Compound	Space group	System	Method	Remark	Result	measured
ScCo2B2	I4/mmm	-	r2SCAN	-	modulus of rigidity (G) 139 GPa; E 334 GPa	-
Bi3Mg3Ac	R-3, #148	-	r2SCAN+rVV10	-	formation energy from the elements -0.60 eV atom⁻¹	-
Co2Ir2Ru3	R-3m, #166	-	rMS-RPBEl	-	total magnetic moment per atom 0.53 μ_B/atom	-
Hf4AsN4Te	Cmmm, #65	-	r2SCAN	-	calculated E_gap 0.00 eV	-
(100)-oriented Ni2MgSi2 surface	I4/mmm, #139	5.7 Å film	HSE06	doubtful: it includes the strain energy of another functional's geometry	surface energy γ 1.42 J m⁻²	-
Fe3Ta	R3m, #160	-	r2SCAN	-	total magnetic moment per atom 1.65 μ_B/atom	-
hafnon (HfSiO4)	-	H-Al pair (H(i)–Al(Si))	HSE06	-	total magnetisation (charge state +1) 1 μ_B; total magnetisation (charge state 0) 0 μ_B; total magnetisation (charge state -2) 0 μ_B	-
4H-SiC	-	O-P pair (O(i)–P(Si))	r2SCAN	at or just beyond a band edge in HSE06	double donor level (+1/+2) above E_v -0.32 eV	-
(112)-oriented Mn2YGe2 surface	I4/mmm, #139	-	r2SCAN	-	workfunction 4.18 eV	-
Al2Mg2Te2Se3	P-3m1, #164	-	r2SCAN+rVV10	-	formation energy from the elements -1.04 eV atom⁻¹	-
NbSe3	P21/m	-	vdW-DF2	-	orientation-averaged shear modulus G 16.7 GPa; isotropic Young's modulus 42.8 GPa; Poisson coefficient ν in the isotropic approximation 0.278; single-crystal elastic constant C11 38.9 GPa; single-crystal elastic constant C12 14.2 GPa; single-crystal elastic constant C13 20.1 GPa	Young's modulus = 250 GPa (298 K, along chain axis, vibrating reed)
NbRbO3	P4mm, #99	interstitial H atom (H(i))	HSE06	-	donor level (0/+1) above E_v 3.05 eV; donor level (0/+1) below E_c 0.01 eV	-
ZrBa6S8	Fm-3m, #225	at 600 K	r2SCAN+rVV10	-	frequency at 50% cumulative lattice thermal conductivity for 100 nm grains 40 cm-1; frequency at 90% cumulative lattice thermal conductivity for 100 nm grains 102 cm-1	-
Ti3AlC(110) (Pm-3m) deposited on cadmium silicon arsenide (101) (I-42d)	-	-	r2SCAN+rVV10	-	closest atomic contact across the interface 2.51 Å; interface dipole potential step ΔV -1.13 eV	-
RhInF6	R-3, #148	-	PET-MAD-S 1.6 (machine-learned potential)	-	single-crystal elastic constant C44 45.70 GPa; VRH Poisson's ratio 0.249; speed of sound (longitudinal, polycrystalline) 3.911 km/s; polycrystalline transverse sound velocity 2.261 km/s; θ_D^el 318.9 K	-
famatinite (Cu3SbS4)	-	+2.4% biaxial strain in the (100) plane	optB88-vdW	-	near-Fermi-level density of states (DOS, window half-width ≈ 0.2 eV) 0.388 states/eV per atom; total energy per atom referenced to zero strain 5.018 meV per atom; ⟨σ_∥⟩ (tension positive) 1.534 GPa	-
NbLaGe	P4/nmm, #129	-	PBEsol	-	near-Fermi-level density of states (DOS, window half-width ≈ 0.2 eV) 0.779 states/eV per atom; G_H 17.32 GPa; Hill Young's modulus E_H 48.36 GPa; single-crystal elastic constant C11 109.8 GPa; single-crystal elastic constant C12 101.3 GPa; single-crystal elastic constant C13 44.09 GPa	-
ZrZnCa2S5	Cmc21, #36	-	r2SCAN	-	energy above the convex hull 60 meV per atom; E_coh 4.75 eV atom⁻¹; mass per unit volume 3.41 g cm⁻³	-
melt-quenched amorphous Al-Sr-Si-O (cation ratio Al:Sr:Si = 59:31:10)	-	-	r2SCAN+rVV10	a learned potential made the glass	dens. 3.40 g cm⁻³	-
CoMnB3	Cmcm, #63	-	r2SCAN	-	stiffness matrix element C44 196 GPa; stiffness matrix element C55 141 GPa; stiffness matrix element C66 160 GPa	-
tetragonal LaOCl	-	-	r2SCAN	-	r²SCAN energy gap without spin-orbit interaction 4.56 eV	-
Al6PdRu5	Immm, #71	-	r2SCAN	-	stiffness matrix element C44 128 GPa; stiffness matrix element C55 112 GPa; stiffness matrix element C66 122 GPa	-
pseudobrookite Ti2MgO5	-	-	RPBE	-	formation energy from the elements -2.84 eV atom⁻¹	formation enthalpy = -2509.3 kJ/mol (298 K, solution calorimetry)
CsSbCl4	C2/m	-	r2SCAN+rVV10	-	abs(C_Q) for Sb 185 MHz; highest NQR transition frequency for Sb 55.5 MHz	-
Sn12Fe4Y3Na	Pm-3n, #223	-	r2SCAN	-	K_0 62 GPa	-
BaFeBr4	I4122	-	r2SCAN+U+rVV10	-	separation of the two highest valence bands in the VBM spin channel 0.72 eV	-
ZnGaInO4	R3m, #160	-	DD-RSH-CAM	-	calculated E_gap 4.29 eV	ZnGaInO4 (R-3m): band gap = 3.27 eV (powder, optical gap)
RuZr6Br15	Im-3m, #229	-	r2SCAN+rVV10	-	calculated E_gap 0.00 eV	-
I-42d AgInS2(101) on P21/m Zn3Mo2O9(001)	-	-	r2SCAN+rVV10 with HSE06 band edges	-	valence band step from Zn3Mo2O9 to AgInS2 1.95 eV; conduction band step from Zn3Mo2O9 to AgInS2 -1.00 eV	-
CaAlSiO5H	P212121, #19	-	r2SCAN	-	main Raman peak position 2694 cm-1; area % of the strongest Raman peak 32; absolute Raman scattering efficiency of the strongest line 41 ×10⁻⁹ per cm per sr; total Raman scattering efficiency S 130 ×10⁻⁹ per cm per sr; directionally averaged high-frequency permittivity 2.99	-
U2Re2C3	C2/m	-	r2SCAN	-	N(E_F) 0.49 per eV per atom	-
Fm-3m PrN(100) on Fd-3m Si(100), fit 3	-	-	r2SCAN+rVV10 with HSE06 band edges	4f levels left out	valence band step from Si to PrN -0.573 eV; conduction band step from Si to PrN -1.27 eV	-